Calculated properties

TaV2N3 in P63mc by vdW-DF-cx (remark: doubtful: it includes the strain energy of another functional's geometry) → formation energy per atom -0.94 eV per atom
InZnRh in P-62m by r2SCAN meta-GGA → formation energy per atom -0.33 eV per atom
Sc₃Cd₃As₃SeS₂ in Cm by DFT (PBEsol) (remark: doubtful: it relaxed to a cell whose proportions differ from the given one's by over 8%) → formation energy per atom -0.76 eV per atom
Mn₂SrAs₂ in P-3m1 by rVV10 → formation energy per atom -0.51 eV per atom
CaSr₁₂Ba₅ in Cmmm by r2SCAN meta-GGA → formation energy per atom 0.00 eV per atom
BiSn₃Ir₄Sr₂ in P-4m2 by r2SCAN meta-GGA → formation energy per atom -0.44 eV per atom
Re₃B in Cmcm by r2SCAN meta-GGA → formation energy per atom -0.23 eV per atom
NpLiRbSe₃ in Cmcm by r²SCAN+rVV10 → formation energy per atom -1.60 eV per atom
InRh₂Ta in Fm-3m by RPA@r²SCAN (remark: doubtful: it includes the strain energy of another functional's geometry) → formation energy per atom -0.45 eV per atom
Na₂Si₂S₅ in Cmcm by r2SCAN meta-GGA → formation energy per atom -1.07 eV per atom
barium hafnium sulfide in Cmmm by PET-OMat-S (machine-learned potential) → formation energy per atom -1.80 eV per atom
FeVSb in F-43m by r2SCAN meta-GGA → formation energy per atom -0.12 eV per atom
CuTaN2 in R-3m by DFT-LDA (remark: doubtful: it includes the strain energy of another functional's geometry) → formation energy per atom -0.55 eV per atom
Ca6RhBi2 in P-62m by r²SCAN+rVV10 → formation energy per atom -0.70 eV per atom
Fe14GaAl in Cmmm by r2SCAN meta-GGA → formation energy per atom -0.06 eV per atom
Cu₃ErBa₂O₆ in P4/mmm by r2SCAN meta-GGA → formation energy per atom -2.15 eV per atom
BeGa2SiN4 in I-42m by DFT (PBEsol) → formation energy per atom -0.94 eV per atom
Sc₈SiSe₄S₃ in R-3m by r2SCAN meta-GGA → formation energy per atom -1.83 eV per atom
BiSbSiO₆ in P312 by r2SCAN meta-GGA → formation energy per atom -1.94 eV per atom
Ti₈Hf₃GdO₂₃Cl in P1 by r2SCAN meta-GGA → formation energy per atom -3.39 eV per atom
iron monoaluminide in Pm-3m by r²SCAN+D4 → formation energy per atom -0.21 eV per atom; vs experimental value: formation enthalpy -50 kJ/mol (thermochemical measurement)
niobium pentabromide in P-1 by PBE+D3 → formation energy per atom -0.83 eV per atom; vs experimental value: NbBr5 (phase not stated): formation enthalpy -555.8 kJ/mol (298 K)
Sc₂SrO₂ in I4/mmm by r2SCAN meta-GGA → formation energy per atom -2.46 eV per atom
Sc₃Te₄ in C2/m by r²SCAN+D3(BJ)-ATM (remark: doubtful: it includes the strain energy of another functional's geometry) → formation energy per atom -1.47 eV per atom
Mg₂CsI₅ in C2 by PET-OMat-S (machine-learned potential) → formation energy per atom -1.29 eV per atom
ZnCdMgO₃ in Pna2₁ by r2SCAN meta-GGA → formation energy per atom -1.89 eV per atom
Rh₂RuTa in P4/mmm by HSE06 hybrid DFT → formation energy per atom -0.64 eV per atom
potassium ozonide in I4/mcm by r2SCAN meta-GGA → formation energy per atom -0.67 eV per atom; vs experimental value: formation enthalpy -260 kJ/mol (at 298.16 K)
Sn₂Ni₃As₂ in R-3m by r2SCAN meta-GGA → formation energy per atom -0.14 eV per atom
cubic perovskite cesium calcium chloride by RPBE → formation energy per atom -2.26 eV per atom
Ti6SnGeN2 in Amm2, 1 + 1 superlattice by r²SCAN+SOC (remark: doubtful: it includes the strain energy of another functional's geometry) → formation energy per atom -1.16 eV per atom
InCu₄Sr in F-43m by WC → formation energy per atom -0.09 eV per atom